Computed values

[r2SCAN+U] monoclinic nickel(II) tungstate(120) [P2/c]: surface formation energy = 1.03 J/m^2
[r2SCAN+SOC] Sr3Be2O5 [P21/c], holes: Seebeck coefficient (1e+18 cm⁻³ doping, 300 K) = 671 μV/K, Seebeck coefficient (1e+19 cm⁻³ doping, 300 K) = 473 μV/K, Seebeck coefficient (1e+20 cm⁻³ doping, 300 K) = 281 μV/K, Seebeck coefficient (1e+21 cm⁻³ doping, 300 K) = 116 μV/K
[r2SCAN+rVV10 with HSE06 band edges] TbAsO4 (110) (I4_1/amd) on 4H SiC (10-10) (remark: 4f levels left out): hole barrier from the film into the substrate = -1.82 eV, electron barrier from the substrate into the film = 1.04 eV
[r2SCAN meta-GGA] LaIrAl [Pnma]: N_5d(EF) of La in states/(eV·La atom) = 0.72, N_4f(EF) of La in states/(eV·La atom) = 0.080, N_5d(EF) of Ir in states/(eV·Ir atom) = 0.33, N_3p(EF) of Al in states/(eV·Al atom) = 0.48
[r2SCAN meta-GGA] Al2MoO6 [P42/mnm], at 300 K: frequency ω at which the normalized cumulative κL of 100 nm grains reaches 50% = 134 cm^-1, frequency ω at which the normalized cumulative κL of 100 nm grains reaches 90% = 337 cm^-1
[r2SCAN meta-GGA] tetragonal ordered Sn0.5Ge0.5O2 [P-42_1m]: average volume per atom = 10.7 Å3/atom
[r2SCAN meta-GGA] monoclinic FGaO4S [C2/c], temperature: 300 K: κL ∥ a (within one 100 nm grain) = 4.7 W m-1 K-1, b-axis κph within one 100 nm crystallite = 2.0 W m-1 K-1, c-axis lattice thermal conductivity of a single 100 nm grain = 4.0 W m-1 K-1
[PBEsol, with HSE06's band energies] trigonal ordered AgGa0.5Al0.5O2 [P-3m1]: acoustic-phonon share of the inverse hole mobility 1/μh (nearest 5%) = 20 %, momentum scattering time of holes = 11 fs, μp ∥ c (uniaxial crystal) = 7 cm²/Vs, hole mobility μh along the most favorable axis, calculated with full matrix elements = 11 cm²/Vs, magnitude of the thermoelectric power α for hole doping of 10¹⁸ cm⁻³ within that model = 730 μV/K, hole DOS effective mass from the HSE06 band structure = 11.77 m0
[r2SCAN meta-GGA] cubic AuBPd3 [Pm-3m]: average partial charge on palladium by Bader partitioning = 0.01 e, average partial charge on gold by Bader partitioning = -0.18 e, average partial charge on boron by Bader partitioning = 0.15 e
[r2SCAN meta-GGA] trigonal dizirconium carbide [P-3m1]: electronic DOS in a window of about ±0.2 eV centered on the Fermi energy = 0.606 states/eV per atom, average Fermi velocity = 3.285 10⁵ m/s
[r2SCAN meta-GGA] orthorhombic Pt6Rh5Zn [Immm]: magnitude of the spin contribution to the platinum magnetic moment in the presence of SOC = 0.14 μB, net spin moment with SOC = 2.29 μB per formula unit
[HSE06+SOC] cubic F6K2NaY, holes (remark: The holes are so heavy that they may hop rather than move in bands, which the calculation assumes): Seebeck coefficient (1e+18 cm⁻³ doping, 600 K) = 871 μV/K, Seebeck coefficient (1e+19 cm⁻³ doping, 600 K) = 672 μV/K, Seebeck coefficient (1e+20 cm⁻³ doping, 600 K) = 474 μV/K, Seebeck coefficient (1e+21 cm⁻³ doping, 600 K) = 274 μV/K
[r2SCAN meta-GGA] tetragonal Ir2LaTa2 [I4/mmm]: N_5d(EF) of La in states/(eV·La atom) = 0.81, N_4f(EF) of La in states/(eV·La atom) = 0.10, N_5d(EF) of Ta in states/(eV·Ta atom) = 0.56, N_5d(EF) of Ir in states/(eV·Ir atom) = 0.20
[r2SCAN+rVV10 with HSE06 band edges] monoclinic CdMg2Te3 [Cc], Cd vacancy defect, growth conditions giving the lowest defect formation energy: energy of defect formation with the Fermi level at the gap centre = 1.46 eV
[r2SCAN meta-GGA] LaYInGa [F-43m]: plasma frequency ωp = 3.87 eV, square root of the mean-square Fermi velocity = 5.88 ×10⁵ m/s, electrical resistivity times electron MFP = 21.7 ×10⁻¹⁶ Ω m²
[r2SCAN+rVV10 with HSE06 band edges] R-3m Cs2O(0001) on P-6m2 InSe(0001): hole barrier from the film into the substrate = 0.87 eV, electron barrier from the substrate into the film = 2.04 eV
[r2SCAN meta-GGA] Y6AgAl3 [P21/m]: heat of formation = -0.30 eV/atom
[r2SCAN meta-GGA] Zr3Cu4Si2 on AlGaSb2(110): interfacial energy = 0.86 J/m^2
[r2SCAN meta-GGA] Sr2ScAu3Sn4 [P-4m2]: width of the hyperbolic frequency range = 0.00 eV, average interband ε₂ between 800 and 2500 nm = 23
[r2SCAN meta-GGA] Sr2Pd2Ag15 [R-3m]: net magnetization = 0.00 μB/atom
[HSE06 hybrid DFT] trigonal ordered In0.75Ga0.25As(11-20) [P3m1], 10.5-Å-thick slab: calculated energy gap = 1.49 eV; vs measured: bulk In0.75Ga0.25As (alloy, F-43m): band gap = 0.57 eV (12 K, band-to-band photoluminescence peak)
[r2SCAN meta-GGA] tetragonal Ba4C2CuLiO10 [I-42m]: √⟨u_c²⟩ of Li at 298 K = 0.143 angstrom, rms thermal displacement of Li atoms normal to the c axis at 298 K = 0.221 angstrom, √⟨u_c²⟩ of Ba at 298 K = 0.086 angstrom, rms thermal displacement of Ba atoms normal to the c axis at 298 K = 0.088 angstrom, √⟨u_c²⟩ of Cu at 298 K = 0.079 angstrom, rms thermal displacement of Cu atoms normal to the c axis at 298 K = 0.074 angstrom
[r2SCAN+rVV10] monoclinic Cl5CoLu4 [C2/m]: average volume per atom = 24.3 Å3/atom
[r2SCAN+rVV10] cubic Br20GeRb8Zr6 [Fm-3m]: calculated energy gap = 0.57 eV
[r2SCAN meta-GGA] Ba5MgZn4 [P4/mmm]: unscreened Drude plasma frequency ħω_p = 4.17 eV, smallest principal value of unscreened ħω_p = 3.81 eV, ħω of the lowest plasmon = 8.27 eV, localized surface plasmon resonance quality factor −ε1/ε2 at 633 nm = 0.23, αs (opaque sample) = 37 %, luminous transmittance of a 10 nm thick film = 34 %
[DFT (PBEsol)] CsKH2 [R3m]: wavenumber of the lowest-lying optical phonon at the Brillouin zone centre (negative if imaginary) = 57.63 cm^-1, relative permittivity εr (electronic contribution, averaged over directions) = 3.176, n_avg (long-wavelength limit, mean over directions) = 1.782, extraordinary minus ordinary refractive index = 0.034
[r2SCAN+rVV10] CaSn2P2 [R-3m]: modulus of rigidity (G) = 37.6 GPa, Young's modulus E = 91.4 GPa, Poisson ratio = 0.21, calculated density = 4.65 g cm⁻³, inverse volume compressibility = 51.0 GPa, Ranganathan–Ostoja-Starzewski anisotropy index = 1.5
[PBEsol on HSE06 bands+SOC] orthorhombic AlBN2 [Pmc2_1], (001) in-plane biaxial strain of -0.5%: μn (directional avg., T = 300 K) = 99.66 cm²/Vs, average in-plane electron mobility at 300 K (strain plane) = 133.6 cm²/Vs, electron mobility perpendicular to the strained plane at 300 K = 31.82 cm²/Vs, isotropically averaged hole mobility (T = 300 K) = 61.75 cm²/Vs, μh (strain-plane average, 300 K) = 80.35 cm²/Vs, hole mobility μh normal to the plane of strain at 300 K = 24.54 cm²/Vs
[r2SCAN meta-GGA] orthorhombic Ag2CaMg10 [Fmmm]: DOS at EF = 0.54 per eV per atom
[HSEsol] orthorhombic Al2InN3 [Imm2], (010) in-plane biaxial strain of +1%: calculated direct band gap = 2.927 eV
[MACE-MPA-0+D3(BJ) (machine-learned potential)] trigonal LaO6PbSb [P312]: wavenumber of the lowest-lying optical phonon at the Brillouin zone centre (negative if imaginary) = 80.36 cm^-1
[HSE06 hybrid DFT] rhombohedral NaS2Sc [R-3m], +1.5% strain applied along the [11-20] axis: calculated energy gap = 2.68 eV